At the PBEsol with the coupling to phonons level, PdPtSi (I-4m2) shows an electronic heat capacity coefficient γel of 2.73 mJ/(mol K²).

According to r²SCAN, orthorhombic OsAsTe (P21212) has a D_calc of 10.83 g/cc, a ΔE vs. competing phases of 62 meV/atom and a cohesive energy of the solid of 4.63 eV/atom. Experimentally, OsAsTe (arsenopyrite type, P21/c) has a density of 10.99 g/cm³ (298 K, X-ray density).

At the rev-vdW-DF2 level, zinc-blende ZnSe (-1.6% uniaxial deformation along [001]) shows a volume per atom of 23.4 Å^3/atom. Experimentally, unstrained ZnSe (F-43m) has a volume of 22.55 Å³/atom (diffraction).

According to PET-OMAD-S (machine-learned potential), rhombohedral K4ZnP2 (R-3m) has a Voigt–Reuss–Hill shear modulus of 8.26 GPa, an aggregate Young's modulus Y (VRH) of 21.44 GPa, a C11 of 31.31 GPa, a C12 of 11.25 GPa, a C13 of 7.98 GPa and a C33 of 42.62 GPa.

According to GGA-PBE, GdSi (Pnma) has a formation energy from the elements of -0.81 eV/atom.

At the r²SCAN level, tetragonal TaMo2N (P4/nmm) shows a net spin moment of 0.00 Bohr magnetons per atom.

At the r²SCAN level, Li3Al (Fm-3m) shows a formation energy from the elements of -0.07 eV/atom.

At the PBE0@PBE level, orthorhombic tridymite (SiO2) (C2221) (+3.38% shear strain between [001] and [010]) shows a calculated VBM–CBM gap of 8.05 eV. When unstrained SiO2 (phase not stated) is measured, the band gap is 9.0 eV (300 K).

According to GGA-PBE, trigonal Na3AsP2H18 (P-3m1) ((10-10) in-plane biaxial strain of +1.5%) has a lattice constant c of 6.180 Å, a D_calc of 1.641 g/cc, an avg. NN distance rNN of 1.656 Å, a shortest center-to-vertex distance in the As coordination polyhedron of 1.634 Å and a d_max from As to its first coordination shell of 1.634 Å.

At the r²SCAN level, hexagonal LuF3 (P63/m) shows a modulus of rigidity (G) of 43 GPa and an elastic modulus (E) of 112 GPa.

According to r²SCAN, CsNa5As2 (P3m1) has a net spin moment of 0.00 Bohr magnetons per atom.

According to GGA-PBE, Hf2WO7 (C2) has a calculated minimum vertical gap between the valence and conduction bands of 2.66 eV.

According to r2SCAN+rVV10, rhombohedral Li2MoO3(TeO3) (R3) has a formation energy from the elements of -1.92 eV/atom.

According to r²SCAN, tetragonal Ni6GaTe2 (I4mm) has a D_calc of 8.68 g/cc, a ΔE vs. competing phases of 52 meV/atom, a cohesive energy of the solid of 4.12 eV/atom and a total density of states (TDOS) at EF of 0.53 per eV per atom.

According to PBEsol+D3(BJ), cubic CsCl (Fm-3m) (fixed RbCl cell) has a calculated VBM–CBM gap of 4.94 eV. Measurements on unstrained CsCl (Pm-3m) find a band gap of 8.3 eV.

According to r²SCAN, rhombohedral K2Ba2Pt (R-3m) has a net spin moment of 0.00 Bohr magnetons per atom.

According to GGA-PBEsol, AgNO3 (R-3c) has a calculated VBM–CBM gap of 1.50 eV.

At the r²SCAN level, rhombohedral NaAs3 (R-3m) shows a softest optical mode frequency at q = 0 (negative if unstable) of -32.49 cm^-1.

According to r²SCAN, monoclinic Mg3W2TeO12 (P2/c) has a calculated VBM–CBM gap of 3.54 eV.

According to GGA-PBEsol, TiNbRu2 (P4/mmm) has an incompressibility of 246 GPa.

At the vdW-DF3-opt2 level, Na2AgAlP2 (Ibam) shows a formation energy from the elements of -0.46 eV/atom.

At the r2SCAN+rVV10 level, Sc2InN (P63/mmc) shows a formation energy from the elements of -1.38 eV/atom.

At the r2SCAN with the coupling to phonons level, Ra3Au2 (P4/mbm) shows an electronic specific heat coefficient γ calculated with r2SCAN of 5.50 mJ/(mol K²).

According to HSE06+D3, orthorhombic PSI (Ama2) has a net spin moment of 0.00 Bohr magnetons per atom.